| Formula | Space group | Case | experimental value | Method | Remark | Result |
|---|---|---|---|---|---|---|
| Ba3Sb2O8 | R-3m | - | - | DFT (r2SCAN) | - | distance to the next valence band 0.00 eV |
| LiTaO3 | P-1 | - | - | r2SCAN + SOC | - | valence spin splitting 0.00 meV; valence spin splitting coefficient α 0.00 eV Å; conduction spin splitting 0.00 meV; conduction spin splitting coefficient α 0.00 eV Å |
| Ca-Mg-Bi compound CaMg5Bi4 | P-3m1 | - | - | DFT (r2SCAN) | - | density 5.71 g/cm³; energy above competing phases 5 meV/atom; cohesive energy 2.49 eV/atom |
| lanthanum nickel germanide (LaNi9Ge2) | I41/amd | - | - | DFT (r2SCAN) | - | unscreened plasma energy of free electrons 2.69 eV; least unscreened plasma energy over polarisations 2.10 eV; lowest plasmon 14.28 eV; plasmonic quality −ε1/ε2 at 633 nm 0.52; sunlight absorbed by an opaque piece 34 %; daylight through a 10 nm film 23 % |
| ZrRhSb | F-43m | - | - | DFT (r2SCAN) | - | electron Frohlich coupling 0.550; electron polaron binding 17 meV; electron polaron mass 1.7 m_e; hole Frohlich coupling 0.340; hole polaron binding 10 meV; hole polaron mass 0.63 m_e |
| cobalt iron silicide (Co2FeSi) | Fm-3m | - | saturation moment per atom = 1.482 μB (powder, 4.2 K, SQUID magnetometry) | PBE+D3 | - | net magnetic moment 1.3 μB/atom |
| huntite-type HoAl3(BO3)4 | - | B on the Al site (BAl) | - | hybrid DFT (HSE06) | 4f levels left out | transition level above valence band (0/-2) 5.94 eV; transition level below conduction band (0/-2) 1.59 eV |
| barium europium niobium oxide (Ba2EuNbO6) | Fm-3m | - | - | r2SCAN and HSE06 | has imaginary modes | electronic permittivity 4.29; refractive index 2.07; birefringence 0.000; reflectance below the gap 0.122; electronic polarisability 19.4 Å³ per formula unit; highest polar longitudinal frequency 717 cm-1 |
| cesium zinc phosphide (CsZn4P3) | R-3m | - | - | MACE-MPA-0 (machine-learned potential) | - | shear modulus (Hill average) 22.13 GPa; Young's modulus (Hill average) 56.00 GPa; elastic constant C11 89.93 GPa; elastic constant C12 35.21 GPa; elastic constant C13 21.36 GPa; elastic constant C33 46.51 GPa |
| As1 Ba1 H1 Mg1 | P3m1 | - | - | DFT (r2SCAN) | - | bulk over shear modulus 1.44; longitudinal sound speed 4.26 km/s; transverse sound speed 2.56 km/s; mean sound speed 2.83 km/s; Debye temperature 298 K; minimum lattice thermal conductivity 0.65 W/(m K) |
| LaPrNi8Ru2 | Pmma | - | - | DFT (r2SCAN) | - | bulk modulus 141 GPa |
| La-Hf-Rh compound LaHfRh2 | P4/mmm | - | - | DFT (PBEsol) | - | phonon-limited resistivity at 300 K 57 μΩ cm |
| cesium yttrium tantalum oxide (Cs3YTa2O8) | P-3m1 | - | - | r2SCAN shifted to the HSE06 gap | - | refractive index at long wavelengths 1.78; electronic permittivity 3.17; refractive index at 589 nm 1.81; birefringence at long wavelengths 0.023; birefringence at 589 nm 0.025; Abbe number 44 |
| Sm-Cu-Pb compound SmCuPb | P63mc | - | - | DFT (r2SCAN) | - | plasma energy (a) 2.1 eV; plasma energy (c) 1.2 eV |
| CoSbS | P213 | - | - | DFT (r2SCAN) | - | electron Frohlich coupling 0.429; electron polaron binding 14 meV; electron polaron mass 3.8 m_e; hole Frohlich coupling 0.168; hole polaron binding 5.4 meV; hole polaron mass 0.56 m_e |
| Ca2Al2Ge2Te | P63mc | elements: metals | - | DFT (r2SCAN) | - | energy of the cheapest swap of two unlike atoms 2.13 eV |